## GaNi₄Ge [Pmc2₁]
r2SCAN+rVV10 results
volume: 11.3 Å³/atom

## P4₂/mnm ZnSb₂O₆(101)/P3₁21 AlPO₄(101̄0) interface
r2SCAN+rVV10 with HSE06 band edges results
valence offset (film less substrate): 2.00 eV
conduction offset (film less substrate): -3.03 eV

## ZrHfO4 [R-3m]
GGA-PBEsol results
volume: 10.7 Å³/atom

## TiNi2Pd3 [Cmmm]
r²SCAN results
magnetisation: 0.13 T
spin polarisation at Fermi level: -35 %

## CuP₁₀ [P1̄], p-type carriers
HSE06 + SOC results
Seebeck coefficient at 300 K (doping 1e+18 per cm³): 617 μV/K
Seebeck coefficient at 300 K (doping 1e+19 per cm³): 419 μV/K
Seebeck coefficient at 300 K (doping 1e+20 per cm³): 220 μV/K
Seebeck coefficient at 300 K (doping 1e+21 per cm³): 28 μV/K

## Ag₂BaGeSe₃S [P1]
r2SCAN + SOC results
remark: The undoped crystal's own electrons and holes change the coefficient by 10 μV/K or more up to 10¹⁹ per cm³ at 900 K, and the second set's often at heavier doping and lower temperature too. Those values hang on the gap, and on giving electrons and holes the same relaxation time. r2SCAN usually makes a gap too narrow. HSE06 gives these bands a gap of 1.13 eV
undoped Seebeck coefficient (best conducting, 300 K): 154 μV/K
undoped Seebeck coefficient (best conducting, 600 K): 34 μV/K
undoped Seebeck coefficient (best conducting, 900 K): 9 μV/K
undoped Seebeck coefficient (second, 300 K): 161 μV/K
undoped Seebeck coefficient (second, 600 K): 71 μV/K
undoped Seebeck coefficient (second, 900 K): 52 μV/K

## CH₂HgN₅ [P2₁/c]
r2SCAN+rVV10 results
mean Bader charge (Hg): 0.57 e
mean Bader charge (C): 1.60 e
mean Bader charge (N): -0.62 e
mean Bader charge (H): 0.48 e

## Ga₂AuRhCa [P4/nmm]
r²SCAN results
density: 8.26 g/cm³

## HfRuSi [P-62m]
r²SCAN results
interband ε2 (0.5 eV): 13
interband ε2 (0.75 eV): 21
interband ε2 (1 eV): 20
interband ε2 (1.25 eV): 20
interband ε2 (1.5 eV): 17
interband ε2 (2 eV): 22

## PdCs₂I₂Br₄ [I4/mmm], (101)-oriented surface, terminated by half a layer of I, with Cs beneath and, on the other side, terminated by half a layer of I, with I beneath
r2SCAN+rVV10 results
mean surface energy: 0.26 J/m²
mean tensile surface stress averaged over directions: 0.2 N/m

## VNb₃Mn₂O₁₂ [Pc]
r2SCAN+U results
effective density of valence states at 300 K: 5.7e+20 per cm³
distance to the next valence band of its spin: 0.00 eV
distance to the valence top of the other spin: 1.45 eV

## Fe₄YGe₂ [P4₂/mnm], neutral Fe vacancy (VFe), Fe-rich
r²SCAN results
unrelaxed formation energy: 1.47 eV
change of net moment: -2.1 μB

## epsilon-indium monoselenide, free carriers (electrons)
r2SCAN + SOC results
highest power factor over relaxation time (with a coefficient of at least 100 microvolt per K, 900 K): 6.7 ×10¹⁰ W/(m K² s)

## Sr23SiO24 [Cm], neutral Sr vacancy
r²SCAN results
change of the net moment by a vacancy: 0.00 μB

## AlB2-type titanium diboride [P6/mmm]
r2SCAN+D4 results
isotropic shear modulus: 275 GPa
isotropic Young's modulus: 613 GPa
isotropic Poisson's ratio: 0.116
elastic constant C11: 692 GPa
elastic constant C12: 67.0 GPa
elastic constant C13: 106 GPa
experiment: shear modulus 263 GPa, Young's modulus 510 GPa (fibre, tensile), Poisson's ratio 0.11 (298 K), C11 690 GPa (hexagonal, single crystal, 298 K), C12 48.98 GPa (single crystal, 300 K), C13 99 GPa (hexagonal)

## Ti₄CrN₅ [I4/mmm]
r²SCAN results
bulk modulus: 287 GPa

## PtTe2 on ZrNI
r2SCAN+rVV10 with HSE06 band edges results
remark: this method failed a lab check: barrier for holes
hole barrier from the lower sheet into the upper: -0.880 eV

## I-42d AgGaS2(101) on I-42d MgSiAs2(101), fit 2
r2SCAN+rVV10 results
remark: this method missed its lab check
valence offset (film less substrate): -0.10 eV
conduction offset (film less substrate): 0.04 eV

## Al₂NiLi [Fm3̄m]
phonons alone in r2SCAN, at 300 K results
mean free path of electrons at 300 K in r2SCAN: 21.8 nm

## anatase titanium dioxide [I4₁/amd], H–vacancy complex (Hᵢ–V_Ti)
HSE06 results
remark: the host may rearrange around v_Ti–H_i(+1); the host may rearrange around v_Ti–H_i(0)
metastable transition level above valence band (+1/0): 1.95 eV
metastable transition level below conduction band (+1/0): 1.69 eV

## Nd₂HPO₂ [Cmcm]
r2SCAN+D4 results
remark: 4f moments left out
magnetic moment: 0.00 μB/atom

## TaScPbBaO₆ [R3m]
r²SCAN results
density: 7.98 g/cm³
cohesive energy: 6.41 eV/atom

## beta-Ga2O3 [C2/m]
r²SCAN results
electronic permittivity by r2SCAN: 3.77
experiment: electronic permittivity 3.57 (β)

## SnZrF₆ [P2/c], Sn self-interstitial (Snᵢ)
HSE06 results
remark: further charges may be stable
transition level above valence band (+4/+2): 1.28 eV
transition level below conduction band (+4/+2): 3.75 eV
transition level above valence band (+2/0): 3.00 eV
transition level below conduction band (+2/0): 2.03 eV
transition level above valence band (0/-2): 4.00 eV
transition level below conduction band (0/-2): 1.03 eV